Simulation summary

According to PBEsol+DMFT, ZnNi₅ (space group No. 189) has an electronic heat capacity coefficient γ of 79.62 mJ/(mol K²).

At the PBEsol+DMFT level, Sr₄NiCo₃ (space group No. 25) shows an electronic heat capacity coefficient γ of 95.92 mJ/(mol K²).

At the PBEsol+DMFT level, Ti₃Sn (space group No. 63) shows an electronic heat capacity coefficient γ of 10.540 mJ/(mol K²).

At the PBEsol+DMFT level, CuNb₂Sb₃ (space group No. 115) (+0.75% axial strain in the [001] direction) shows an electronic heat capacity coefficient γ of 10.638 mJ/(mol K²).

According to PBEsol+DMFT, CuPdN₂ (space group No. 122) has an electronic heat capacity coefficient γ of 5.352 mJ/(mol K²).

According to PBEsol+DMFT, Mg₄NiRhCo₂Sb₄ (space group No. 23) has an electronic heat capacity coefficient γ of 50.48 mJ/(mol K²).

According to PBEsol+DMFT, LaRh₂B₂O (space group No. 139) has an electronic heat capacity coefficient γ of 5.382 mJ/(mol K²).

At the PBEsol+DMFT level, TaNi₂Si₂ (space group No. 139) shows an electronic heat capacity coefficient γ of 4.895 mJ/(mol K²).

According to PBEsol+DMFT, Mn₃P (space group No. 82) has an electronic heat capacity coefficient γ of 26.848 mJ/(mol K²). Measurements on it find a Sommerfeld coefficient of 104 mJ/(mol K²).

At the PBEsol+DMFT level, Hf3FeRh2 (space group P4/mmm) shows an electronic heat capacity coefficient γ of 21.408 mJ/(mol K²).

According to PBEsol+DMFT, TaTi₃C₂N₂ (space group No. 156) has an electronic heat capacity coefficient γ of 6.776 mJ/(mol K²).

At the PBEsol+DMFT level, Nb₄N₅ (space group No. 87) (+1.5% axial strain in the [100] direction) shows an electronic heat capacity coefficient γ of 4.734 mJ/(mol K²).

At the PBEsol+DMFT level, Mn3Ni (space group I4/mmm) shows an electronic heat capacity coefficient γ of 27.420 mJ/(mol K²).

According to PBEsol+DMFT, gamma-molybdenum monocarbide (MoC) ((0001)-plane biaxial strain: -0.75%) has an electronic heat capacity coefficient γ of 0.998 mJ/(mol K²). Measurements on unstrained MoC (phase not stated) find a Sommerfeld coefficient of 4.4 mJ/(mol K²) (nearly stoichiometric, composition closest to 1:1).

According to PBEsol+DMFT, B2 nickel monoaluminide (NiAl) (space group No. 221) has an electronic heat capacity coefficient γ of 2.006 mJ/(mol K²).

At the PBEsol+DMFT level, WRu₅Al₄ (space group No. 123) shows an electronic heat capacity coefficient γ of 19.78 mJ/(mol K²).

According to PBEsol+DMFT, TaV2Si6 (space group C222) has an electronic heat capacity coefficient γ of 14.643 mJ/(mol K²).

At the PBEsol+DMFT level, Ni₃Au₂Ga₂ (space group No. 12) (lattice fixed to that of Pd₃Au₂Ga₂) shows an electronic heat capacity coefficient γ of 13.783 mJ/(mol K²).

According to PBEsol+DMFT, Mg₂Sc₂Ti (space group No. 139) (under +2.25% shear between [001] and [110]) has an electronic heat capacity coefficient γ of 11.080 mJ/(mol K²).

At the PBEsol+DMFT level, TiWC (space group No. 157) shows an electronic heat capacity coefficient γ of 3.771 mJ/(mol K²).

According to PBEsol+DMFT, NbW₄ (space group No. 87) has an electronic heat capacity coefficient γ of 4.595 mJ/(mol K²).

According to PBEsol+DMFT, the (110) surface plane of Ru₂CoCuAl₂ (space group No. 123) (6.1 Å thick layer) has an electronic heat capacity coefficient γ of 29.718 mJ/(mol K²).

According to PBEsol+DMFT, Cu₃Pt₃NiSn (space group No. 38) has an electronic heat capacity coefficient γ of 13.600 mJ/(mol K²).

At the PBEsol+DMFT level, Co₂Pt₃Ni (space group No. 164) shows an electronic heat capacity coefficient γ of 154.14 mJ/(mol K²).